Simulation summary

Task: estimate the PET-OMAD-S (machine-learned potential) result for In5GaAs2Bi4 (C2).
Answer: bulk modulus B0 40 GPa

Q: What does r2SCAN+rVV10 give for LiBC (lithium borocarbide) (P63/mmc)?
A: The bulk modulus B0 is 160 GPa.

Q: What does PET-OMAD-S (machine-learned potential) give for ordered Cd0.2Zn0.8Te (R3m)?
A: The bulk modulus B0 is 46 GPa.

Task: estimate the r2SCAN result for MgCrON (P4/mmm).
Answer: bulk modulus B0 203 GPa

Q: What does r2SCAN give for VPt6Au (P4/mmm)?
A: The bulk modulus B0 is 244 GPa.

Task: estimate the PET-MAD-S 1.6+D3(BJ) (machine-learned potential) result for Ba6S5 (C2/m).
Answer: bulk modulus B0 41 GPa

Task: estimate the PBEsol result for BaSn2S3 (C2/c).
Answer: bulk modulus B0 20 GPa

Q: What does r2SCAN+rVV10 give for In5BiSb3As (R3m)?
A: The bulk modulus B0 is 46 GPa.

Task: estimate the r2SCAN result for MgS (magnesium sulfide) (P42/mnm).
Answer: bulk modulus B0 54 GPa
In experiments on MgS (Fm-3m), the bulk modulus is 78.9 GPa (powder, high-pressure equation of state).

Q: What does vdW-DF2 give for CdTe (P6422)?
A: The bulk modulus B0 is 32 GPa.
Measurements on CdTe (zincblende, F-43m) find a bulk modulus of 42.4 GPa.

Q: What does r2SCAN give for hexagonal diamond silicon (P63/mmc)?
A: The bulk modulus B0 is 97 GPa.
In the lab, Si (diamond, Fd-3m) shows a bulk modulus of 99 GPa.

Task: estimate the r2SCAN result for SrZnCr2O8 (R-3).
Answer: bulk modulus B0 62 GPa